Within r²SCAN, ilmenite-type magnesium metastannate in R-3 is found to have a DOS effective mass of electrons mde of 0.32 m₀, an effective electron mass mn* in the direction of lowest mass of 0.32 m₀, an electron effective mass in the heaviest direction of 0.34 m₀, a splitting between the lowest and next conduction bands at the conduction band minimum of 3.30 eV, a hole density-of-states effective mass of 8.98 m₀ and a smallest principal effective mass of holes of 2.45 m₀.
NaPaXe2Cl6 in Fm-3m was studied in r2SCAN+rVV10, where its volume per atom equals 32.4 Å3/atom.
Within r2SCAN+rVV10, 1T-tantalum diselenide ((0001) in-plane biaxial strain of -0.75%) is found to have an electronic density of states near the Fermi level (within about 0.2 eV) of 0.495 states/eV per atom, a mean magnitude of the group velocity on the Fermi surface of 5.409 10⁵ m/s, a ΔE vs. the undeformed cell of 1.370 meV per atom and a ⟨σ∥⟩ (tension positive) of -1.301 GPa.
Within r²SCAN, Li2FeOSe in I4/mmm is found to have a volumetric mass density of 4.34 g/cc and a crystal binding energy relative to isolated atoms of 4.04 eV atom⁻¹.
Within HSE, CdBrF in R-3m is found to have a calculated minimum direct band gap of 3.72 eV.
Within r²SCAN, B1 zirconium nitride is found to have an electronic density of states near the Fermi level (within about 0.2 eV) of 0.323 states/eV per atom, a mean magnitude of the group velocity on the Fermi surface of 10.50 10⁵ m/s, an intraband plasma frequency ωp (isotropic average) of 8.926 eV and a (ρλ)_avg over directions of 6.658 10⁻¹⁶ Ω m². In experiments on ZrN (Fm-3m), the plasma energy is 8.07 eV (at room temperature, by spectroscopic ellipsometry, on an epitaxial film).
Within PET-OMat-S+D3(BJ) (machine-learned potential), a sheet of beta-GaS in P63/mmc (1 layer) is found to have a cleavage energy Ecl of 0.29 J/m2.
Mn2VSbO6 in P1 was studied in r2SCAN+U, where its volume per atom equals 11.5 Å3/atom.
La2EuS4 in I-42d was studied in r²SCAN, where its bulk modulus B equals 69 GPa.
Within HSE, SmCrO3 in Pnma (remark: 4f levels left out) is found to have a calculated band gap of 4.41 eV.
RbAg7S4 in P4/n was studied in r²SCAN, where its formation energy from the elements equals -0.32 eV atom⁻¹.
YSc2InN4(100) surface in I-4m2 (slab thickness = 9.3 Å) was studied in PW91, where its surface electron affinity (EA) equals 2.48 eV.
Cs2TlVS4 in I-42m was studied in GGA-PBE, where its magnetization M equals 0.00 Bohr magnetons per atom.
Within GGA-PBEsol, AlAs (aluminum arsenide) ((110) in-plane biaxial strain of +1.5%) is found to have a G_VRH of 39.25 GPa, a Hill Young's modulus EH of 98.24 GPa, a ΔE vs. the undeformed cell of 4.648 meV per atom, a ⟨σ∥⟩ (tension positive) of 2.167 GPa and a Poisson's ratio from the Hill-averaged bulk and shear moduli of 0.252. As measured, unstrained AlAs (F-43m) has a shear modulus of 44 GPa, a Young's modulus of 116 GPa and a Poisson's ratio of 0.27.
Rb2TiPdAs2 in P-4m2 was studied in r2SCAN+rVV10, where its volumetric mass density equals 5.14 g/cc and its crystal binding energy relative to isolated atoms equals 3.59 eV atom⁻¹.
Within PBEsol on HSE06 bands+SOC, GaSb (gallium antimonide) is found to have a directionally averaged electron mobility at 300 K of 35280 cm2/V·s, a 300 K electron mobility averaged within the strain plane of 35280 cm2/V·s, a μe at 300 K (⊥ strained plane) of 35280 cm2/V·s, a direction-averaged hole drift mobility at 300 K of 924.7 cm2/V·s, a 300 K average hole mobility in the plane of the applied strain of 924.7 cm2/V·s and a hole drift mobility perpendicular to the plane of strain (T = 300 K) of 924.7 cm2/V·s. Measurements on it find an electron mobility of 5000 cm²/(V s) (295 K) and a hole mobility of 1400 cm²/(V s) (cubic, 300 K).